Within HSE06@PBE, bismuth oxyselenide [I4/mmm] is found to have a calculated bandgap energy of 1.2 eV.
NaCl-type barium selenide (uniaxial strain ∥ [111]: -2%) was studied in GW (G0W0 from PBE), where its calculated bandgap energy equals 3.0 eV. When unstrained BaSe (Fm-3m) is measured, the band gap is 3.7 eV.
Within GW (G0W0 from LDA), ordered Ge0.5Si0.5C [P-4m2] is found to have a calculated bandgap energy of 2.4 eV.
AgZn2AlTe4 [I-42m] was studied in HSEsol, where its calculated bandgap energy equals 2.0 eV.
ordered ZnS0.5Te0.25Se0.25 [P-4m2] (superlattice with a 1 + 1 repeat) was studied in HSE06@PBE, where its calculated bandgap energy equals 1.8 eV.
Cs4Pb9 [I4mm] was studied in HSE06, where its calculated bandgap energy equals 1.5 eV.
Ni3PtAl4 [Im-3m] was studied in PBEsol, where its calculated bandgap energy equals 0.0 eV.
YScAlN3 [P3m1] ((0001) biaxial strain, ε = -3%) was studied in GW (G0W0 from PBE), where its calculated bandgap energy equals 0.9 eV.
Within r²SCAN, FeMo2S4 [C2/c] is found to have a calculated bandgap energy of 0.3 eV.
In2O [Pn-3m] was studied in optB88-vdW+U, where its calculated bandgap energy equals 0.0 eV.
Nb2NF7 [Ima2] was studied in HSE06, where its calculated bandgap energy equals 2.9 eV.
Within r2SCAN+rVV10, ThTl2PbPo4 [P2/m] is found to have a calculated bandgap energy of 1.0 eV.
Within optB88-vdW, Li3AgCl4 [Pm-3m] is found to have a calculated bandgap energy of 1.8 eV.
Within HSE06, Fr2CeI4Br2 [C2/m] is found to have a calculated bandgap energy of 1.9 eV.
Within PBE0@PBE, rock-salt lithium bromide is found to have a calculated bandgap energy of 7.1 eV. Experiment gives it a band gap of 7.6 eV.
Within r²SCAN, TlMo3Se3 [P63/m] is found to have a calculated bandgap energy of 0.0 eV. In the lab, it shows a band gap of 0 eV (Fe3Te3Tl type, a metal, no gap).